Laboratory data

composition, source, cell volume V [Å³]
"NbCu3S4 (P-43m, 8 atoms per cell, 294 K, diffraction)", experimental, 166.4
"ThOS (PbFCl type, P4/nmm, 6 atoms per cell)", experimental, 105.9
"ZrS2 (C6 (CdI2 type), P-3m1, Z = 1, 298 K)", experimental, 67.87
"USnTe (ZrSiS type, P4/nmm, Z = 2)", experimental, 165.6
"LiTl (B2, Pm-3m, 2 atoms per cell)", experimental, 40.64
"USb2 (Cu2Sb type, P4/nmm, Z = 2)", experimental, 160.5
"GaNi3 (AuCu3 type, Pm-3m, 4 atoms per cell)", experimental, 46.08
"LaNiC2 (Amm2, Z = 2)", experimental, 112
"Ar (β (hcp, Mg type), P63/mmc, 2 atoms per cell)", experimental, 75.19
"CdTb (CsCl type, Pm-3m, Z = 1, 298 K)", experimental, 51.6
"AlH4NF4 (P42/mbc, 40 atoms per cell, diffraction)", experimental, 325
"Sn5Ir6B2 (P-62m, 13 atoms per cell)", experimental, 210.3